Calculated properties

* TiSb(PO₄)₃ (space group R3c, no. 161): r2SCAN electron effective mass in the ab plane 3.0 m0, electron effective mass along [001] 2.8 m0
* Mn2NbV3O12 (space group C2/m): r2SCAN+U energy above the convex hull 17 meV/atom, D_calc 4.32 g/cm^3
* Pd₈Ge₂Si(401) slab (space group C2/m, no. 12): r2SCAN work function φ 4.6 eV
* calcite CaCO3 (space group R-3c), at 7.5 GPa: SCAN computed energy band gap 5.8 eV
* Ag2Ga2Te3S (space group C2): r2SCAN+rVV10 phonon cut-off frequency ν_max 343 cm^-1, highest zone-center longitudinal optical phonon frequency 343 cm^-1, ⟨ωph⟩ 134 cm^-1, first-moment Debye temperature 257 K, width of the widest forbidden frequency range between phonon bands 60 cm^-1, zero-point energy 24.9 meV/atom
* BiNiON (space group P4/nmm, no. 129): HSE06 computed energy band gap 0.0 eV
* ScRhSb (space group Pnma): r2SCAN electric field gradient Vzz at Sb 8.16 ×10²¹ V/m², asymmetry parameter of the electric field gradient at Sb 0.27, magnitude of CQ(Sb) 107 MHz, highest-frequency Sb NQR line 31.7 MHz
* HfZr₂Sb₂ (hafnium zirconium antimonide) (space group P4/mbm, no. 127): r2SCAN reflectivity for light of wavelength 450 nm 46 %, reflectivity for light of wavelength 550 nm 47 %, reflectivity for light of wavelength 633 nm 52 %, reflectivity for light of wavelength 650 nm 52 %
* rock-salt calcium telluride (space group Fm3̄m, no. 225): HSE06 c33 87.8 GPa, c44 20.0 GPa, c66 20.0 GPa
* NbVO₅ (niobium vanadium oxide) (space group Pnma, no. 62), oxygen-site vacancy, crystallographic site 4a located at 0, 0, 0: HSE06 (remark: further charges may be stable; The perfect crystal gains by a distortion that a defect or a carrier set off in another calculation, so it is probably unstable at 0 K, and these numbers are for the undistorted form) ε(2+/+) − Ev 3.08 eV, Ec − ε(2+/+) 0.18 eV
* La₂Ir₃AuGe₄ (lanthanum iridium gold germanide) (space group P4̄m2, no. 115): r2SCAN ε2 at 3 eV excluding the intraband (Drude) term 11, ε2 at 5 eV excluding the intraband (Drude) term 9.5
* intermetallic La₂Pd₄PtSn₃ (space group P4̄m2, no. 115): r2SCAN ε1 at 633 nm -3.2, imaginary relative permittivity (2nk) at 633 nm 13
* SrGa2SiO6 (space group C2/c): HSE06 computed Eg^dir 5.02 eV, computed band gap with SOC 4.83 eV
* intermetallic ScPd₉In₂ (space group P4/mmm, no. 123): r2SCAN formation energy from the elements -0.6 eV/atom
* yttrium barium copper oxide (space group Pmmm, no. 47): SCAN volume 13 A^3/atom; vs observed: volume = 13.24 Å³/atom (diffraction)
* amorphous Fe72B16Hf12: r2SCAN (remark: a learned potential made the glass; this method failed its lab check) κph at 300 K 0.67 W/(m·K)
* CdMn₇O₁₂ (cadmium manganese oxide) (space group Im3̄, no. 204): r2SCAN+U wavelength of the dip in R(λ) 460 nm, dip reflectance 14 %
* HgP₂ (mercury phosphide) (space group P4₃2₁2, no. 96), mercury-site vacancy, in the growth environment that most promotes this defect: r2SCAN with HSE06 band edges (remark: further charges may be stable) ΔHf (EF = E_VBM + Eg/2) 0.97 eV
* Cs₃K₂AgCl₆ (cesium potassium silver chloride) (space group C2/m, no. 12): r2SCAN+rVV10 electron density-of-states effective mass 0.45 m0, conduction-band effective DOS at 300 K 7.5e+18 cm⁻³, energy separation to the next conduction band 1.65 eV, density-of-states mass md* for holes 20 m0, valence-band effective DOS at 300 K 2.2e+21 cm⁻³, ΔE(VB1–VB2) 0.09 eV
* boron triiodide (space group P6₃/m, no. 176): r2SCAN+rVV10 electric field gradient Vzz at B 2.13 ×10²¹ V/m², asymmetry parameter of the electric field gradient at B 0.00, magnitude of CQ(B) 2.09 MHz, highest-frequency B NQR line 1.04 MHz, electric field gradient Vzz at I 69.4 ×10²¹ V/m², asymmetry parameter of the electric field gradient at I 0.48
* La2Ir2Zn (space group Immm): PBEsol min. optical phonon freq. at Γ (imag. as negative) 67.23 cm^-1, e-ph coupling constant 0.837, electronic MFP λe (T = 300 K) 3.103 nm
* SrSn₃Se₄ (strontium tin selenide) (space group Cmmm, no. 65): r2SCAN+rVV10 electric field gradient Vzz at Sr -0.37 ×10²¹ V/m², asymmetry parameter of the electric field gradient at Sr 0.37, magnitude of CQ(Sr) 2.69 MHz, highest-frequency Sr NQR line 0.444 MHz
* intermetallic Mg₄Pd₅Ag (space group P4/mmm, no. 123): r2SCAN formation energy from the elements -0.6 eV/atom
* ZrAt₂ (space group P6₃/mmc, no. 194): r2SCAN+D4 total magnetic moment per atom 0.0 μB/atom